1. EuRu2As2 in I4/mmm: r²SCAN density of states at the Fermi energy 0.45 per eV per atom
2. Ca2BiInO6 in P21/c: r²SCAN electron effective mass along [010] 0.47 m₀, m_e* at 5° from the ab-plane normal 0.52 m₀, m_e* (5° from [100]) 0.60 m₀
3. La6Co2Pd in P-31m: r2SCAN+rVV10 ε_2^inter(0.5 eV) 64, ε_2^inter(0.75 eV) 45, ε_2^inter(1 eV) 40, ε_2^inter(1.25 eV) 34, ε_2^inter(1.5 eV) 23, ε_2^inter(2 eV) 15
4. monoclinic zinc diarsenide (20-1) surface: r²SCAN surface energy per unit area 0.57 J m⁻²
5. Rb2PdSe16 in P-4b2: r2SCAN+rVV10 energy above the convex hull 0.0 meV per atom, crystal binding energy relative to isolated atoms 2.91 eV per atom, density 4.63 g/cm^3
6. Ga5N4P in R3m: r²SCAN frequency of the lowest Γ-point optical mode (negative values denote imaginary frequencies) 68.90 1/cm
7. CsPbSeF in R-3m: r2SCAN+rVV10 shortest Pb–F distance 2.51 Å, shortest Cs–F distance 2.92 Å, shortest Pb–Se distance 2.97 Å
8. amorphous HfAl2O5, Mg on Hf's site, mean over sites: HSE06 (remark: this method failed its lab check; a learned potential made the glass) (0/-) level relative to the valence band maximum 1.90 eV, (0/-) level's depth below the conduction band minimum 3.83 eV, (-/2-) level relative to the valence band maximum 1.50 eV, (-/2-) level's depth below the conduction band minimum 4.23 eV, (0/2-) level relative to the valence band maximum 1.70 eV, (0/2-) level's depth below the conduction band minimum 4.03 eV
9. Sr2CaS3 in Immm: r2SCAN+rVV10 energy above the convex hull 17 meV per atom, crystal binding energy relative to isolated atoms 5.03 eV per atom, density 3.34 g/cm^3
10. TbMoO4Br in P-1: r²SCAN incompressibility 56 GPa
11. Pt2PdSi4 in R-3m, silver substitutional on platinum, 1 in 8: r²SCAN electronic DOS in a window of about ±0.4 eV centered on the Fermi energy 0.299 states/eV per atom
12. C8H2O4Br4 in C2/m: r2SCAN+rVV10 atomic volume 16.2 Å3/atom; vs expt.: volume = 16.09 Å³/atom (293 K, diffraction)